Simulation summary

* CoNi2Al4 (#12), (100) face, 13.1 Å film: vdW-DF3-opt2 (remark: doubtful: the k-mesh, or the interpolation on it, may be too coarse) work function φ 4.4 eV
* NaNiIO6 (#149): r2SCAN max. polar LO freq. 729 cm^-1
* Ca2LaPd9 (#166): r2SCAN hyperbolic bandwidth 0.00 eV, average interband ε₂ between 800 and 2500 nm 37
* CoGe (P63/mmc), started as P63/mmc: PET-OMat-S (machine-learned potential) E_form -0.2 eV atom⁻¹
* Sr7Sn(BO3)6 (R-3), electrons: HSE06 + spin-orbit coupling Seebeck coefficient α for a doping density of 1e+18/cm³ at room temperature -430 μV K⁻¹, Seebeck coefficient α for a doping density of 1e+19/cm³ at room temperature -237 μV K⁻¹, Seebeck coefficient α for a doping density of 1e+20/cm³ at room temperature -83 μV K⁻¹, Seebeck coefficient α for a doping density of 1e+21/cm³ at room temperature -16 μV K⁻¹
* RbPSeS2 (#71): r²SCAN+rVV10 density of states effective mass for electrons 2.3 m0, effective DOS Nc (T = 300 K) 8.5e+19 cm^-3, E_CB2 − E_CB1 0.66 eV, mh* 1.3 m0, hole density-of-states effective mass 3.1 m0, effective DOS Nv (T = 300 K) 1.4e+20 cm^-3
* C13H9NSe (#19), at 1 GPa: HISS computed energy gap 3.4 eV
* Li2Ti3Pd2AuIn2Al (#119), (101) face: r2SCAN (remark: may be polar) surface formation energy 1.6 J m⁻²
* Ag4Ni2Te2O9 (#1), temperature: 300: Boltzmann equation in PET-OMat, on a structure that the potential relaxed and DFT didn't average phonon thermal conductivity at room temperature from Boltzmann transport with an ML potential 1.58 W/(m·K), BTE-calculated κ_latt in the direction of easiest heat flow at room temperature (ML interatomic potential) 2.06 W/(m·K), MLIP-BTE phonon thermal conductivity at room temperature, minimised over all directions 0.69 W/(m·K), highest-to-lowest directional ratio of lattice thermal conductivity κl at room temperature obtained by solving the BTE with a machine learning potential (MLP) 2.97, isotropic average of κl at room temperature in the absence of isotopic disorder (MLFF-based Boltzmann transport calculation) 1.59 W/(m·K), avg. phonon linewidth/frequency (300 K, BTE, ML potential) 3.08 %
* ordered Hg0.125Cd0.875Te (#216): r²SCAN+rVV10 cell volume per atom 35 Å³/atom
* Cu2Mn(AsO4)2 (#2): r²SCAN+U splitting between the top valence band and the next same-spin band 0.39 eV
* germanium-III, +1.5% biaxial strain in the (100) plane: PBEsol cell volume per atom 21 Å³/atom [experimental value: unstrained Ge (P43212): volume 20.45 Å³/atom (diffraction)]
* Cs2BaZnF6 (Fm-3m): r2SCAN cell volume per atom 19 Å³/atom
* trippkeite copper(II) metaarsenite: RPBE (remark: it relaxed far from the starting structure; in its own antiferromagnetic order) total magnetic moment per atom 0.0 μB/atom [experimental value: saturation moment per atom 0.15 μB (tetragonal trippkeite (schafarzikite type), 1.85 K, SQUID magnetization)]
* Mg0.233Y0.767S (#225), disordered solid solution: r2SCAN cell volume per atom 20 Å³/atom
* Cu2InAlS4 (#121), Mg substituting for Cu (MgCu), in the growth that favours it most: r²SCAN with HSE06 band edges formation energy at the VBM for charge state +1 -0.53 eV, formation energy at the VBM for charge state 0 1.19 eV
* BaMg2ZnGe (#107): r2SCAN incompressibility 44 GPa
* Fe2OF3 (#5): r²SCAN+U valence band edge splitting ΔEv between spin channels 1.43 eV, conduction band edge splitting ΔEc between spin channels 2.42 eV
* Cd3PCl3 (#164): r²SCAN and r²SCAN+rVV10 ε(0) 11
* beta-silicon nitride, B substituting for Si neighboring antisite Si on the N sublattice (BSi–SiN): r2SCAN (remark: B_Si–Si_N(-2) can rearrange into a lower defect; B_Si–Si_N can rearrange into a lower defect) metastable charge-state transition level (-/2-) referenced to the VBM 3.06 eV
* C12H8BrFO (#9): r²SCAN+rVV10 energy above the convex hull 252 meV/atom, E_coh 5.19 eV atom⁻¹, density 1.80 g/cm^3
* NaGd3Ti2Sb2O14 (#12): r2SCAN μ_0M_s 0.30 T
* Ba2PdCuZn6 (#225): r2SCAN partial DOS of Ba 5d states at EF per eV and Ba atom 1.72, partial DOS of Pd 4d states at EF per eV and Pd atom 0.21, partial DOS of Cu 3d states at EF per eV and Cu atom 0.080, partial DOS of Zn 3d states at EF per eV and Zn atom 0.008
* Nb0.5Ta0.5S2 (#194), disordered solid solution: r²SCAN+rVV10 E_form -1.2 eV atom⁻¹